LaCrF6 (Fm-3m), neutral Cr-on-La antisite, 32-atom cell, from the pure elements
functional: BEEF-vdW
remark: doubtful: it includes the strain energy of another functional's geometry
defect formation enthalpy ΔH_f: 8.0 eV

VRb₂IBr₅ (Imm2)
functional: r2SCAN+U+rVV10
absolute difference between majority- and minority-spin VBM energies: 0.02 eV
spin splitting between the conduction band edges: 1.00 eV

ZnLiFrTe₂ (I-4m2)
functional: r2SCAN shifted to the HSE06 gap + SOC
n_∞: 2.41
electronic dielectric constant: 5.83
index of refraction at 589 nm: 2.68
optical anisotropy Δn in the long-wavelength limit: 0.058
optical birefringence at 589 nm: 0.086
absorption threshold for vertical transitions at α = 1 μm⁻¹: 2.11 eV

C₁₄H₂₀CaO₂ (Fdd2)
functional: r2SCAN + SOC
spin splitting of the valence band: 0.00 meV
magnitude of the conduction-band spin splitting: 0.00 meV

InPdDy (P-62m)
functional: r2SCAN meta-GGA
mean Dy Bader volume: 17.2 Å^3
mean Pd Bader volume: 24.3 Å^3
mean In Bader volume: 23.1 Å^3

C₆H₁₂Cl₂HgN₄S₃ (P-1)
functional: r2SCAN+D3(BJ)
calculated bandgap energy: 2.4 eV

Fr2Cr3Se6 (C2/m)
functional: r2SCAN+rVV10
Cr 3d partial density of states at the Fermi level per eV per Cr atom: 0.29
Se 4p partial density of states at the Fermi level per eV per Se atom: 0.42

Ba2AgZn6Al (C2/m)
functional: r2SCAN meta-GGA
imaginary part of the interband dielectric function at 3 eV: 12
imaginary part of the interband dielectric function at 5 eV: 3.7

Pd₃Mo (I4/mmm)
functional: r2SCAN meta-GGA
volume-specific absorption cross-section σ_abs/V of a small sphere in H₂O (400–700 nm): 6.4 μm²/μm³
volume-specific absorption cross-section σ_abs/V of a small sphere in H₂O (700–1350 nm): 2.9 μm²/μm³

Cu₂RhTi (I4/mmm)
functional: PET-OMAD-S (machine-learned potential)
elastic stiffness constant C44: 104.6 GPa
isotropic Poisson ratio (VRH): 0.317
longitudinal wave velocity of the polycrystalline aggregate: 5.504 km s⁻¹
polycrystalline transverse sound velocity: 2.849 km s⁻¹
Θ_D (elastic): 406.1 K

cubic BaZrO₃(100) deposited on tetragonal InPS₄(100)
functional: r2SCAN+rVV10
work of separation: 0.243 J/m²
shortest interatomic distance across the interface: 2.97 Å
interfacial dipole: -0.775 eV

CaSr₅O₆ (C2/m)
functional: r2SCAN meta-GGA
convex hull distance ΔE_hull: 17 meV/atom
cohesive energy E_c: 5.34 eV/atom
theoretical density: 4.78 g/cm³

AgGaSiSe4 (I-4)
functional: r2SCAN+rVV10
modulus of rigidity: 20.5 GPa
elastic modulus: 52.8 GPa
lateral contraction ratio ν: 0.29
theoretical density: 5.11 g/cm³
K: 40.9 GPa
A_U: 1.2
experiment: AgGaSiSe4 (orthorhombic): density 5.003 g/cm³ (180 K, calculated from X-ray cell)

GeSb₂Se₄ (R-3m)
functional: r2SCAN+rVV10
n(Ge 4s) per atom summed over filled states: 1.9
DOS-weighted average of E − E_VBM over occupied Ge 4s states: -7.25 eV
n(Ge 4p) per atom summed over filled states: 1.9
n(Sb 5s) per atom summed over filled states: 1.9
DOS-weighted average of E − E_VBM over occupied Sb 5s states: -8.89 eV
n(Sb 5p) per atom summed over filled states: 2.5

Sr₂GeO₄ (11-20) (P-3m1)
functional: r2SCAN meta-GGA
surface energy per unit area: 0.8 J/m²

AlSc₃GeO₈ (Cm)
functional: MACE-MPA-0+D3(BJ) (machine-learned potential)
remark: without LO-TO splitting
highest-frequency Γ mode without LO–TO splitting: 724 cm⁻¹

InRh₃Sc₂ (P4/mmm)
functional: r2SCAN meta-GGA
g(E_F): 0.30 per eV per atom

HfCdF₆ (P4/mmm)
functional: TPSS
calculated bandgap energy: 0.0 eV

rock-salt MgO(100) on monoclinic BiSe₂(100)
functional: r2SCAN+rVV10 with HSE06 band edges
VBM of MgO relative to BiSe₂: -1.43 eV
CBM of MgO relative to BiSe₂: 4.32 eV

Li3ScPu2Te6 (C2/m)
functional: r2SCAN+rVV10
n(Sc 3d) per atom summed over filled states: 1.6
DOS-weighted average of E − E_VBM over occupied Sc 3d states: -2.25 eV
n(Pu 6d) per atom summed over filled states: 2.2
n(Pu 5f) per atom summed over filled states: 5.4
DOS-weighted average of E − E_VBM over occupied Pu 5f states: -0.85 eV
n(Te 5s) per atom summed over filled states: 1.7

FeCrV₂ (Fm-3m)
functional: r2SCAN meta-GGA
reflectance at a wavelength of 450 nm: 53 %
reflectance at a wavelength of 550 nm: 55 %
reflectance at a wavelength of 633 nm: 55 %
reflectance at a wavelength of 650 nm: 56 %

RhCuCa₂N₂ (Pmmm)
functional: r2SCAN meta-GGA
mean atoms-in-molecules (AIM) charge on Ca: 1.45 e
mean atoms-in-molecules (AIM) charge on Cu: 0.23 e
mean atoms-in-molecules (AIM) charge on Rh: -0.15 e
mean atoms-in-molecules (AIM) charge on N: -1.49 e

Ga₂ZnY₂ (C2/m)
functional: r2SCAN meta-GGA
n(Y 4d) per atom summed over filled states: 2.1
occupied Y 4d band center relative to the Fermi level: -1.83 eV
n(Zn 3d) per atom summed over filled states: 9.9
occupied Zn 3d band center relative to the Fermi level: -7.40 eV
n(Ga 4s) per atom summed over filled states: 1.2
occupied Ga 4s band center relative to the Fermi level: -6.44 eV

half-Heusler BiPtEr
functional: r2SCAN meta-GGA
g(E_F): 0.018 per eV per atom

MnBi₂Te₄ (R-3m)
functional: HSE06 hybrid DFT
calculated bandgap energy: 1.1 eV
experiment: band gap 0.17 eV (single crystal, 30 K, infrared interband onset)

Ca₅Te₄Se (Immm), hole transport
functional: HSE06 + SOC
(PF/τ)_max (300 K, abs(S) ≥ 100 μV/K): 4.0 ×10¹⁰ W/(m K² s)

MoTa₂Se₆ (C2/m)
functional: r2SCAN+rVV10
11 component of the elastic stiffness tensor in Voigt notation: 55.0 GPa
12 component of the elastic stiffness tensor in Voigt notation: 15.9 GPa
13 component of the elastic stiffness tensor in Voigt notation: 45.3 GPa
22 component of the elastic stiffness tensor in Voigt notation: 138 GPa
23 component of the elastic stiffness tensor in Voigt notation: 17.4 GPa
33 component of the elastic stiffness tensor in Voigt notation: 77.5 GPa

AlRu₅Mg₂P₂ (P4/mbm)
functional: r2SCAN meta-GGA
mean atomic volume: 14 Å³/atom

TiLaTlO₄ (P4/nmm)
functional: r2SCAN + SOC
spin splitting of the valence band: 0.00 meV
valence-band spin-splitting coefficient α: 0.00 eV Å
magnitude of the conduction-band spin splitting: 0.00 meV
coefficient α of the linear-in-k spin splitting in the conduction band: 0.00 eV Å

WNa₄Se₄S (Pnma)
functional: r2SCAN+rVV10
formation energy from the elements: -0.9 eV/atom

InY₆P₂Se₃ (C2/m)
functional: r2SCAN meta-GGA
real relative permittivity (n² − k²) at 633 nm: 1.5
ε_2 at 633 nm: 6.7

CuPd₄La₂As₃ (P-4m2)
functional: r2SCAN meta-GGA
formation energy from the elements: -0.9 eV/atom